r2SCAN meta-GGA run on Ba2Cu2O5 (Pna21), (100) surface, ending in O (out of BaO) over Cu, Ba (out of BaO) and O, from the bulk band edges finished: surface ionization potential (IP) = 5.02 eV
r2SCAN + spin-orbit coupling run on β-SnS (Cmcm) (remark: The undoped crystal's own electrons and holes change the coefficient by 10 μV/K or more up to 10¹⁸ per cm³ at 600 K and up to 10¹⁹ at 900 K, and the second set's often at heavier doping and lower temperature too. Those values hang on the gap, and on giving electrons and holes the same relaxation time. r2SCAN usually makes a gap too narrow. HSE06 gives these bands a gap of 0.55 eV) finished: S_undoped(300 K) with DOS scattering = 275 μV/K, S_undoped(600 K) with DOS scattering = 96 μV/K, S_undoped(900 K) with DOS scattering = 20 μV/K
Slack's formula on r2SCAN+rVV10's elastic constants run on rhombohedral WTe₃O₁₂ (R3̄) finished: phonon thermal conductivity at room temperature (Slack model) = 38.4 W/m-K
SG4 run on orthorhombic Zr₂Zn₃In (Pmm2) finished: DOS within ~0.2 eV of EF = 0.536 states/eV per atom
r2SCAN meta-GGA run on orthorhombic NbPd₂ (Immm) finished: principal component of the electric field gradient at the niobium site = -3.63 ×10²¹ V/m², quadrupole asymmetry parameter for niobium = 0.77, magnitude of the Nb quadrupole coupling constant = 28.1 MHz, frequency of the uppermost Nb NQR line = 4.44 MHz
r2SCAN+rVV10 run on orthorhombic C₃H₅CdNO₂S (P2₁2₁2₁) finished: mean Bader atomic volume of nitrogen = 11.8 Å³, mean Bader atomic volume of hydrogen = 4.4 Å³, mean Bader atomic volume of cadmium = 16.3 Å³, mean Bader atomic volume of carbon = 6.4 Å³, mean Bader atomic volume of oxygen = 15.4 Å³, mean Bader atomic volume of sulfur = 25.1 Å³
HSE06 hybrid DFT run on trigonal PmScNpO₆ (P3̄1c) (remark: 4f levels left out) finished: theoretical direct gap Eg^dir = 3.93 eV
HSE06 hybrid DFT run on monoclinic NiSb₂Se₄ (C2/m) finished: theoretical direct gap Eg^dir = 1.31 eV, theoretical band-gap energy (incl. SOC) = 1.24 eV
r2SCAN+rVV10 run on Fm-3m NiO(100) on R-3m CuCrO2(1-102) finished: ideal work of separation (W_sep) = 2.17 J/m^2, shortest film–substrate distance = 1.95 Å, dipole-induced potential shift at the interface = -0.680 eV
DFT (PBEsol) run on tetragonal Fe₂CrCSn (P4/mmm), -1% biaxial strain in the (001) plane finished: magnetization M = 0.52 μ_B/atom
r2SCAN meta-GGA run on tetragonal HfPd₂In (P4/mmm), (110) face, 4.7 Å film finished: electron work function = 4.21 eV
r2SCAN meta-GGA run on tetragonal ZnFe₇N₂ (I4/mmm) finished: min. optical phonon freq. at Γ (imag. as negative) = 49.81 cm-1
r2SCAN meta-GGA run on monoclinic Sr₂PdInO₆ (P2₁/c) finished: magnetization M = 0.10 μ_B/atom
r2SCAN meta-GGA run on tetragonal VMnRh₆ (P4/mmm) finished: maximum integrated spin magnetization within an atomic sphere = 3.78 Bohr magnetons
r2SCAN + spin-orbit coupling run on Ce(SO4)2·4H2O (Fddd), electrons (remark: The undoped crystal's own electrons and holes change the coefficient by 10 μV/K or more up to 10¹⁸ per cm³ at 600 K and up to 10²⁰ at 900 K, and the second set's often at heavier doping and lower temperature too. Those values, of which some even have their sign reversed, hang on the gap, and on giving electrons and holes the same relaxation time. r2SCAN usually makes a gap too narrow. HSE06 gives these bands a gap of 2.56 eV; The electrons are so heavy that they may hop rather than move in bands, which the calculation assumes) finished: Seebeck coefficient α for a doping density of 1e+18/cm³ at room temperature = -853 μV/K, Seebeck coefficient α for a doping density of 1e+19/cm³ at room temperature = -655 μV/K, Seebeck coefficient α for a doping density of 1e+20/cm³ at room temperature = -457 μV/K, Seebeck coefficient α for a doping density of 1e+21/cm³ at room temperature = -260 μV/K
r2SCAN+rVV10 with HSE06 band edges run on cubic C(100)/orthorhombic ZnSiN₂(100) heterojunction, coincidence cell 2 finished: valence band lineup (C measured from ZnSiN₂) = 1.68 eV, conduction band lineup (C measured from ZnSiN₂) = 2.10 eV
GAM run on tetragonal AgInTe₂ (I4̄2m) finished: min. optical phonon freq. at Γ (imag. as negative) = 29.85 cm-1
r2SCAN meta-GGA run on tetragonal Co₂Pt (I4₁/amd) finished: ΔHf = -0.10 eV atom⁻¹
r2SCAN meta-GGA run on ScHf5Zr2 (Fmm2) finished: ΔHf = 0.00 eV atom⁻¹
r2SCAN+U+rVV10 shifted to the HSE06 gap run on monoclinic CuFeBr₂Cl₂ (C2) finished: zero-frequency electronic refractive index = 2.20, high-frequency relative permittivity = 4.85, n at 589 nm = 3.50, long-wavelength birefringence = 0.182, birefringence at 589 nm = 1.414, optical absorption edge at 1 μm⁻¹ (direct transitions only) = 2.11 eV
mBEEF run on tetragonal Ag₃Al₅ (P4̄m2), Cd_Ag (next to 4 Ag and 8 Al), 1 in 12 finished: DOS within ~0.4 eV of EF = 0.359 states/eV per atom
r2SCAN with HSE06 band edges run on Ba3Zr2O7 (I4/mmm), O vacancy, site 2b at 0 0 0.5, in the growth that favours it most (remark: further charges may be stable) finished: defect formation energy ΔHD,q (q = +2, EF = EV) = -6.58 eV, defect formation energy ΔHD,q (q = +1, EF = EV) = -3.11 eV, defect formation energy ΔHD,q (q = 0, EF = EV) = 1.29 eV
r2SCAN with HSE06 band edges run on Ca2B6O11 (P21/c), C on O's site, site 4e at 0.11 0.64 0.03, in the growth that favours it most (remark: further charges may be stable) finished: defect formation energy ΔHD,q (q = +1, EF = EV) = 1.55 eV, defect formation energy ΔHD,q (q = 0, EF = EV) = 4.10 eV, defect formation energy ΔHD,q (q = -1, EF = EV) = 7.66 eV, defect formation energy ΔHD,q (q = -2, EF = EV) = 12.82 eV
r2SCAN meta-GGA run on Os deposited on a-HfO₂ (remark: a learned potential made the glass; this method failed a lab check: effective work function on HfO₂) finished: EWF = 4.402 eV
r2SCAN shifted to the HSE06 gap run on tetragonal Sr₅Ag₂O₈ (I4/mmm) finished: zero-frequency electronic refractive index = 2.15, high-frequency relative permittivity = 4.63, n at 589 nm = 2.28, long-wavelength birefringence = 0.404, birefringence at 589 nm = 0.535, optical absorption edge at 1 μm⁻¹ (direct transitions only) = 3.01 eV
r2SCAN meta-GGA run on cubic Y₆In₂O (Fm3̄m) finished: K0 = 65 GPa
HSE06 hybrid DFT run on Mo₂GaC MAX phase finished: theoretical energy gap = 0.00 eV; vs observed: band gap 0 eV (a metal, no gap)
r2SCAN meta-GGA run on orthorhombic Pt₂HfO₆ (Pmn2₁) finished: ρ_calc = 10.81 g/cm³, formation energy with respect to competing phases = 29 meV atom⁻¹, E_coh = 5.52 eV atom⁻¹
r2SCAN with HSE06 band edges run on wurtzite-derived ZnSiN₂, P_Si, in the growth that favours it most finished: energy of defect formation with the Fermi level at the gap centre = 0.26 eV
r2SCAN meta-GGA run on Y2IrSi2 (P4/mbm) finished: smallest silicon–silicon separation d_min = 2.45 Å, nearest-neighbour bond length d(Ir–Si) = 2.53 Å, nearest-neighbour bond length d(Y–Si) = 2.84 Å
r2SCAN with HSE06 band edges run on Zr₅Ge₃/SiGe(001) stack finished: n-type SBH = 0.47 eV, p-type SBH = 0.57 eV
r2SCAN+U+rVV10 shifted to the HSE06 gap run on C6H13Cl2Fe2NO11 (Cc) finished: zero-frequency electronic refractive index = 1.65, high-frequency relative permittivity = 2.71, n at 589 nm = 1.68, long-wavelength birefringence = 0.039, birefringence at 589 nm = 0.050, Abbe's number = 22